Calculated properties

HSE06+D3 run on UW2Se6 (No. 8) finished: energy of formation = -0.67 eV/atom
DFT (PBEsol) run on chalcopyrite copper aluminum diselenide (No. 122) finished: energy of formation = -0.60 eV/atom
RPBE run on Y5Pb3 (No. 193) finished: energy of formation = -0.57 eV/atom; vs expt.: formation enthalpy -519 kJ/mol, or -0.672 eV per atom (by direct synthesis calorimetry)
rev-vdW-DF2 run on ordered ZnS0.8Te0.2 (No. 160) (remark: doubtful: it includes the strain energy of another functional's geometry) finished: energy of formation = -0.76 eV/atom